DFT results

We ran DFT (r2SCAN) on TiVCo2 [P4/mmm] and found that its ρλ along the worst axis is 14.8 ×10⁻¹⁶ Ω m² and its spin polarization P of the electric current is 51 %. When a hydrogen interstitial defect in Ti3GeO8 [C222] is calculated with hybrid DFT (HSE06) (remark: further charges may be stable), the (1+/0) charge transition level above the VBM is 3.74 eV and the donor ionization energy (1+/0) is 0.23 eV. We ran MACE-MPA-0 (machine-learned potential) on NaZnCdInS4 [P1] (P1-ordered, unlike-pair fraction 60%) (remark: doubtful: this method may have relaxed the cell to another structure than the given one) and found that its relative energy vs. Cm ordering is 4.958 meV per atom. We ran r2SCAN+rVV10 on CsGaAsH [P3m1] and found that its average partial charge on cesium by Bader partitioning is 0.75 e, its average partial charge on gallium by Bader partitioning is 0.76 e, its average partial charge on arsenic by Bader partitioning is -0.99 e and its average partial charge on hydrogen by Bader partitioning is -0.52 e. When Mn4AuGeC2 [P-6m2] is calculated with DFT (r2SCAN), the electric field gradient Vzz at Ge is -15.6 ×10²¹ V/m², the EFG asymmetry parameter η at the Ge site is 0.00, the magnitude of CQ(Ge) is 73.7 MHz, the frequency of the uppermost Ge NQR line is 12.3 MHz, the electric field gradient Vzz at C is 0.38 ×10²¹ V/m² and the EFG asymmetry parameter η at the C site is 0.00. When Mg14ZnBi [P-6m2] is calculated with DFT (r2SCAN), the optical dielectric constant (real part, 633 nm) is -32 and the imaginary part of the dielectric function at 633 nm is 17. We ran Boltzmann equation in r2SCAN+U on CaVP2O7 [P-1] (remark: without scattering by spins) and found that its κL,max/κL,min at room temperature from the r²SCAN+U phonon BTE is 1.64, its κ_lat along the lowest-conductivity axis (T = 300 K, BTE, r²SCAN+U) is 2.20 W m⁻¹ K⁻¹ and its r2SCAN+U direction-averaged lattice thermal conductivity κL at room temperature is 2.95 W m⁻¹ K⁻¹. When MgZrBi [P4/nmm] is calculated with DFT (r2SCAN), the average partial charge on magnesium by Bader partitioning is 1.37 e, the average partial charge on zirconium by Bader partitioning is 0.50 e and the average partial charge on bismuth by Bader partitioning is -1.87 e. When Ni2AgSn4 [C2/m] is calculated with DFT (PBEsol), the volume per atom is 19 A^3/atom. When Sc2ZrAu2 [P4/mbm] is calculated with DFT (r2SCAN), the ε″ (interband, 3 eV) is 9.3 and the ε″ (interband, 5 eV) is 4.9. When Cs3AgHg2Cl8 [P-3m1] is calculated with r2SCAN+rVV10, the electric field gradient Vzz at Ag is -2.65 ×10²¹ V/m² and the EFG asymmetry parameter η at the Ag site is 0.00. We ran DFT (r2SCAN) on Y2Sc3 [I4/mmm] (remark: metallic, and in good metals electrons carry most of the heat) and found that its Pugh ratio (K/G) is 1.62, its speed of longitudinal sound waves is 4.83 km s⁻¹, its S-wave velocity VS is 2.81 km s⁻¹, its average acoustic velocity is 3.12 km s⁻¹, its ΘD is 303 K and its minimum lattice thermal conductivity κ_min is 0.62 W m⁻¹ K⁻¹. Experimentally, BiInO3 (Pna21) has a volume of 13.99 Å³/atom (diffraction). When BiInO3 [Pna21] is calculated with DFT (r2SCAN), the volume per atom is 14 A^3/atom. We ran r2SCAN+SOC on Ti3Ir2CoAl3 [P-62m] and found that its average DOS within approximately ±0.2 eV of the Fermi level is 0.393 states/eV per atom, its largest single-site spin moment (m_max) is 0.688 μ_B and its largest single-atom μ_orb (magnitude) is 0.015 μ_B. When BaIn(BO3)F2 [P6_3/m] is calculated with DFT (r2SCAN), the phonon contribution to the Helmholtz free energy (T = 50 K) is 72 meV per atom, the phonon contribution to the Helmholtz free energy (T = 100 K) is 69 meV per atom, the phonon contribution to the Helmholtz free energy (T = 200 K) is 56 meV per atom, the phonon contribution to the Helmholtz free energy (T = 298 K) is 35 meV per atom, the phonon contribution to the Helmholtz free energy (T = 600 K) is -64 meV per atom and the phonon contribution to the Helmholtz free energy (T = 1000 K) is -249 meV per atom. We ran r2SCAN with HSE06 band edges on a native silver interstitial in 2H-AgAlO2 (at the chemical potentials of the host's decomposition phases) and found that its defect formation energy ΔHD,q (q = +1, EF = EV) is 3.65 eV. When Pt6AuGa [P4/mmm] is calculated with DFT (r2SCAN), the average partial charge on platinum by Bader partitioning is -0.18 e, the average partial charge on gold by Bader partitioning is 0.05 e and the average partial charge on gallium by Bader partitioning is 1.06 e. We ran DFT (r2SCAN) on rhombohedral BaTiO3 and found that its max. k_t² is 44.4 %, its piezoelectric charge coefficient d33 along the direction of its maximum is 164.3 pC/N, its piezoelectric coefficient e33 along the direction of its maximum is 5.95 C/m², its maximum e31,f is 11.00 C/m², its maximum piezoelectric voltage constant g33 is 122.4 mV m/N and its largest ratio of the squared effective piezoelectric coefficient e31,f to the absolute permittivity is 111.4 GPa. We ran DFT (PBEsol) on SiGeO4 [P1] (+1% biaxial strain in the (100) plane, other dimensions held) and found that its wavenumber of the lowest-lying optical phonon at the Brillouin zone centre (negative if imaginary) is 60.02 cm-1, its direction-averaged optical dielectric constant is 2.767 and its long-wavelength refractive index n∞ averaged over polarisation directions is 1.663. When AgMn4O8 [C2/m] is calculated with r2SCAN+U, the m(Ag) is -0.09 μ_B. We ran DFT (r2SCAN) on D019 WIr3 and found that its average self-force constant of W is 272 N/m and its average self-force constant of Ir is 279 N/m. We ran DFT (r2SCAN) on Ti6GeBi2 [P-62m] and found that its magnitude of CQ(Bi) is 102 MHz and its frequency of the uppermost Bi NQR line is 17.0 MHz. We ran DFT (r2SCAN) on YPdIn3 [Pnma] and found that its density of states at the Fermi level is 0.40 per eV per atom. We ran DFT (r2SCAN) on Sc4Ag [I4/mmm] and found that its density of states at the Fermi level is 0.81 per eV per atom. When Ti4MoGeSi2 [Cmmm] is calculated with DFT (LDA) (remark: doubtful: it includes the strain energy of another functional's geometry), the relative energy vs. Imm2 ordering is -55.32 meV per atom. When the (111) facet of Sr2HfS4 [Pbam] is calculated with DFT (r2SCAN), the surface energy σ is 0.5 J/m^2. When Li2Tl12TiNb6O24 [C2/m] is calculated with hybrid DFT (HSE06), the calculated band gap Eg is 3.2 eV. We ran DFT (r2SCAN) on Y8RhPt5 [I-4] and found that its elastic modulus c11 is 142 GPa, its elastic modulus c12 is 59.9 GPa, its elastic modulus c13 is 60.4 GPa, its elastic modulus c33 is 144 GPa, its elastic modulus c44 is 9.8 GPa and its elastic modulus c66 is 9.0 GPa. We ran DFT (r2SCAN) on pyrite-type GeN2 and found that its Pugh ratio (K/G) is 1.10, its speed of longitudinal sound waves is 9.64 km s⁻¹, its S-wave velocity VS is 6.18 km s⁻¹, its average acoustic velocity is 6.79 km s⁻¹, its ΘD is 989 K and its minimum lattice thermal conductivity κ_min is 2.9 W m⁻¹ K⁻¹. We ran r2SCAN+rVV10 on tetragonal CdZnTe2(112) [zincblende (110)] with a trigonal SnS2(0001) overlayer and found that its work per unit area to separate the interface into two free surfaces is 0.180 J/m^2, its minimum distance across the interface d_min is 3.49 Å and its interface dipole is 0.0503 eV. When SrHg [Pm-3m] is calculated with DFT (r2SCAN) (remark: metallic, and in good metals electrons carry most of the heat), the Pugh ratio (K/G) is 1.85, the speed of longitudinal sound waves is 2.71 km s⁻¹, the S-wave velocity VS is 1.52 km s⁻¹, the average acoustic velocity is 1.69 km s⁻¹, the ΘD is 160 K and the minimum lattice thermal conductivity κ_min is 0.32 W m⁻¹ K⁻¹. We ran Boltzmann equation in r2SCAN+U, with K's mass set to 14.5 on KCuO2 [Cmcm] (temperature: 300, mass of: K, mass: 14.5) and found that its Tr(κph)/3 at room temperature from the phonon Boltzmann equation at the r2SCAN+U level, with one atomic species assigned a different mass is 7.49 W m⁻¹ K⁻¹, its phonon thermal conductivity κph in the best heat-conducting direction at room temperature with the mass of one atomic species altered (Boltzmann transport, r2SCAN with a Hubbard U correction) is 16.20 W m⁻¹ K⁻¹, its smallest principal value of the lattice thermal conductivity tensor at room temperature from the Boltzmann transport equation with r²SCAN+U and a modified mass for one element is 2.47 W m⁻¹ K⁻¹, its lattice thermal conductivity anisotropy ratio κ_max/κ_min at room temperature (BTE, r2SCAN+U, one element's mass changed) is 6.57, its mean lattice thermal conductivity κl at room temperature with all elements monoisotopic and one assigned a different mass (Boltzmann transport, r2SCAN with a Hubbard U) is 7.55 W m⁻¹ K⁻¹ and its mean relative phonon linewidth at room temperature (BTE, r2SCAN+U, one element's mass changed) is 2.59 %.